formula, symmetry, case, functional, remark, result, lab value
Mg2ZnWN4, I-42m, n-type conduction, HSE06 + SOC, -, 900 K Seebeck coefficient when doped to 1e+18 carriers per cubic centimeter -605 μV/K; 900 K Seebeck coefficient when doped to 1e+19 carriers per cubic centimeter -407 μV/K; 900 K Seebeck coefficient when doped to 1e+20 carriers per cubic centimeter -215 μV/K; 900 K Seebeck coefficient when doped to 1e+21 carriers per cubic centimeter -67 μV/K, -
PdTa3S6, P63/mcm, -, DFT (r2SCAN), -, partial DOS of Pd 4d states at E_F per eV and Pd atom 1.31; partial DOS of Ta 5d states at E_F per eV and Ta atom 0.86; partial DOS of S 3p states at E_F per eV and S atom 0.28, -
YNiCuSn2, I-4m2, -, DFT (r2SCAN), -, "abs. cross section per particle volume (small sphere in water, 400–700 nm) 16 μm²/μm³; abs. cross section per particle volume (small sphere in water, 700–1350 nm) 8.5 μm²/μm³", -
Cd2STe, P-4m2, +1.2% uniaxial strain along [100], B3LYP, -, theoretical lowest direct band-gap energy E_dir 1.554 eV, -
lithium hexafluorotantalate, R-3, Hf atom occupying a Ta lattice site (Hf_Ta), r2SCAN with HSE06 band edges, further charges may be stable, ZPL (e⁻ capture at q = 0) 4.62 eV; average phonon energy ⟨ħω⟩ for electron trapping at a defect of charge 0 37 meV; lower bound on the Huang–Rhys factor S for electron capture in charge state 0 60.3; classical CC-diagram barrier to nonradiative electron trapping by a defect of charge 0 0.64 eV; luminescence band maximum for radiative capture of an electron by the defect with charge 0 2.39 eV, -
Pb2ErSbO6, Fm-3m, -, DFT-PBEsol, -, atomic volume 14.3 Å³/atom, -
CsCl-type TmZn, -, -, SCAN, -, elastic stiffness constant C33 107 GPa; elastic stiffness constant C44 53.5 GPa; elastic stiffness constant C66 53.5 GPa, C44 = 52.2 GPa (300 K)
BaSr2Bi2, P-3m1, -, GLLB-SC, -, hole conductivity effective mass (directional harmonic mean) 0.248 m_e, -
HfNb2Si2, P4/mbm, -, DFT (r2SCAN), -, rigidity modulus 129 GPa; Young's modulus E 315 GPa; Poisson ratio 0.22; ρ 8.51 g/cm³; bulk modulus B 187 GPa; Ranganathan–Ostoja-Starzewski anisotropy index 0.04, -
YZn3Ga2, C2/m, -, DFT (r2SCAN), -, "bare plasma frequency ω_pl 4.11 eV; root mean square (RMS) electron velocity on the Fermi surface 7.55 ×10⁵ m/s; ρ_0 × λ 23.1 ×10⁻¹⁶ Ω m²; lowest plasma frequency ω_p 3.68 eV; ω_p,max 4.44 eV; resistivity scaling figure of merit ρλ for the best axis 19.8 ×10⁻¹⁶ Ω m²", -
MgCdTeSe, R3m, "Te-on-Se antisite defect (Te_Se), in the growth that favours it most", r2SCAN+rVV10 with HSE06 band edges, "Its formation energy is below zero at every Fermi level, so either the crystal takes up this defect in bulk, or a competing phase that would limit it isn't listed", formation energy ΔE_f with the Fermi level at the center of the bandgap -0.35 eV, -
CmHBr2, P63/mmc, at 600 K, r2SCAN+rVV10, -, phonon thermal conductivity in the a direction inside one 100 nm grain 3.6 W/(m K); grain-interior phonon thermal conductivity parallel to b at 100 nm grain size 3.6 W/(m K); κ_L ∥ c (within one 100 nm grain) 0.35 W/(m K), -
NaMoAl2F6, Fm-3m, -, DFT-PBEsol, -, effective mass of electrons 0.46 m_e, -
Sr2YAg5S6, C2/m, -, DFT (r2SCAN), -, m_e* along b 0.35 m_e; m_e* (5° from [10−1]) 0.40 m_e; m_e* (16° from [101]) 1.2 m_e, -
Ba3Sc2ZrO9, P-3m1, +3% biaxial strain in the (11-20) plane, DFT-PBEsol, -, atomic volume 14.9 Å³/atom, -
MnGaAlO4, Cmcm, -, r2SCAN+U, -, E_above_hull 106 meV per atom; ρ 4.54 g/cm³, -